Calculated properties

Formula & Space group & Case & expt. & Theory & Remark & Result \\
\hline
ThRu₂Si₂ & I4/mmm & - & - & DFT-r2SCAN & - & orbital-resolved DOS at E_F for Th 6d (eV⁻¹ per Th atom) 0.55; orbital-resolved DOS at E_F for Th 5f (eV⁻¹ per Th atom) 0.21; orbital-resolved DOS at E_F for Ru 4d (eV⁻¹ per Ru atom) 0.40; orbital-resolved DOS at E_F for Si 3p (eV⁻¹ per Si atom) 0.19 \\
Pb₂NbO₂(SeO₃)₂Cl & P2₁ & - & - & DFT-r2SCAN & signs depend on the cell's orientation & Pockels coefficient r41 -0.16 pm/V; Pockels coefficient r52 -0.05 pm/V \\
Mg₄PdAu₃Al₂ & C2 & - & - & DFT-r2SCAN & - & near-Fermi-level density of states (DOS, window half-width ≈ 0.4 eV) 0.313 states/eV per atom \\
Ni₃La on a ZrO₂ substrate & - & - & - & r2SCAN with HSE06 band edges & a learned potential made the glass; doubtful & barrier height Φ_Bp 4.316 eV \\
cubic perovskite SrFeO3 & Pm-3m & - & SrFeO3 (Pm-3m): band gap = 0.0 eV (film, ellipsometry) & DFT-r2SCAN & - & theoretical energy gap 0.0 eV \\
K₂HSeI & P2₁/m & - & - & DFT-PBEsol & - & heat of formation -1.1 eV atom⁻¹ \\
Ni2IrSn4 & C2/m & - & - & DFT-r2SCAN & - & orbital-resolved DOS at E_F for Ni 3d (eV⁻¹ per Ni atom) 0.50; orbital-resolved DOS at E_F for Ir 5d (eV⁻¹ per Ir atom) 0.41; orbital-resolved DOS at E_F for Sn 5s (eV⁻¹ per Sn atom) 0.054; orbital-resolved DOS at E_F for Sn 5p (eV⁻¹ per Sn atom) 0.34 \\
Fd-3m LaPt2(111) on R-3m B6O(0001) & - & - & - & r2SCAN+rVV10 & - & shortest interatomic distance across the interface 2.38 Å; interfacial dipole shift -1.19 eV \\
AgB₃O₅ & Pna2₁ & - & - & DFT-r2SCAN & - & valence-band separation E_v1 − E_v2 0.04 eV \\
Cs₂KInSb₂ & Ibam & - & - & r2SCAN+rVV10 & - & energy above the convex hull 0.0 meV per atom; atomization energy per atom 2.42 eV atom⁻¹; mass density 4.37 g/cm^3; spin-orbit-corrected formation energy per atom -0.637 eV atom⁻¹ \\
hexagonal ReB₂ & - & - & - & DFT-r2SCAN & - & electric field gradient V_zz at Re -31.9 ×10²¹ V/m²; (V_xx − V_yy)/V_zz at the Re site 0.00; magnitude of e²qQ/h at the Re site 1499 MHz; highest-frequency Re NQR line 450 MHz; electric field gradient V_zz at B -0.61 ×10²¹ V/m²; (V_xx − V_yy)/V_zz at the B site 0.00 \\
GaCl4 & C2/m & - & - & r2SCAN+rVV10 shifted to the HSE06 gap & - & long-wavelength index of refraction 1.72; optical dielectric constant 2.95; real refractive index (589 nm) 1.74; long-wavelength Δn 0.211; birefringence at 589 nm 0.233; Abbe's number 37 \\
ZrPt2Se3Te3 & P31m & - & - & HSE06+D3(BJ) & - & theoretical minimum direct energy gap 0.984 eV \\
SbAs₃Se₆ & P2₁/m & point defect Er(Sb), optimal growth conditions for forming the defect & - & r2SCAN+rVV10 with HSE06 band edges & - & midgap formation energy 0.41 eV \\
CoCrH₆ & R-3 & - & - & SOGGA11 & - & V/N 6 Å^3/atom \\
CaZn₂P₂ & P-3m1 & - & - & DFT-HSE06 & - & optical dielectric constant 8.97; refractive index n 3.00; optical anisotropy Δn 0.038; reflectance in the transparent region below the gap 0.249; optical polarizability 16.5 Å³ per formula unit \\